First-principles data

r²SCAN with HSE06 band edges predicts that Ni_Hf in tetragonal hafnium titanium oxide Hf3TiO8 [I-42m] (Wyckoff position 4d (0, 0.5, 0.25)) has a zero-phonon line for electron capture in charge state -1 of 3.10 eV, a Franck–Condon relaxation energy on electron trapping by the -1 charge state of 1.13 eV, a ⟨ħω⟩ (e⁻ capture, initial q = -1) of 56 meV, a lower bound on the Huang–Rhys factor S for electron capture in charge state -1 of 20.1, a classical CC-diagram barrier to nonradiative electron trapping by a defect of charge -1 of 0.86 eV and a luminescence band maximum for radiative capture of an electron by the defect with charge -1 of 1.97 eV.

GFN1-xTB (tight binding) gives beta-Sn a lowest ω_opt(Γ) (< 0 if imaginary) of -53.06 cm⁻¹.

r²SCAN+D3(BJ) gives orthorhombic SiS [Cmc2_1] ([100] axis strained uniaxially by +0.75%) an average volume per atom of 22 Å^3/atom.

HSE predicts that MgZn5S2Te4 [Cm] has a density of 4.871 g/cm3, a mean nearest-neighbour distance of 2.469 Å, a unit-cell edge length a of 7.277 Å, a lattice parameter b of 12.60 Å, a length of lattice vector c of 7.277 Å and a β (conventional cell) of 109.0 degrees.

r²SCAN predicts that Ba2AlRuO6 [Fm-3m] (at 600 K) has an ω at 50% κph accumulation of 69 cm⁻¹ and an ω at 90% κph accumulation of 276 cm⁻¹.

r²SCAN predicts that Cr3SnS8 [R-3m] has a net magnetization of 0.5 μB/atom.

r²SCAN+rVV10 gives tetragonal lithium mercury indium sulfide LiHg2InS4 [I-42m] a density of 5.64 g/cm3, an E_hull (compound itself excluded from the hull) of 25 meV atom⁻¹ and a cohesion energy of 2.92 eV/atom.

r²SCAN gives orthorhombic lanthanum iridium silicide LaIr3Si2 [Imma] a per-atom electron population of the occupied Si(3p) states of 2.8 and a Si 3p-band center vs. EF (occupied states) of -4.79 eV.

r²SCAN gives CsSc5S8 [C2/m] (at 600 K) a median free path of the heat carriers of 4.3 nm, a κ-weighted median phonon speed of 2.3 km s⁻¹ and a κ-weighted median phonon relaxation time of 1.8 ps.

r²SCAN+rVV10 predicts that trigonal NiTe2 (0001)/hexagonal ZnO (0001)A has a shortest distance across the interface of 1.98 Å and a dipole potential step across the interface of -0.342 eV.

vdW-DF2 gives NiAs-type BaO [P63/mmc] (-2% biaxial strain in the (10-10) plane) an average volume per atom of 22 Å^3/atom.

MACE-MPA-0 (machine-learned potential) gives orthorhombic SnCd2O4 ((100) plane strained biaxially by -1.2%) an average volume per atom of 13 Å^3/atom. When unstrained SnCd2O4 (Pbam) is measured, the volume is 12.51 Å³/atom (diffraction).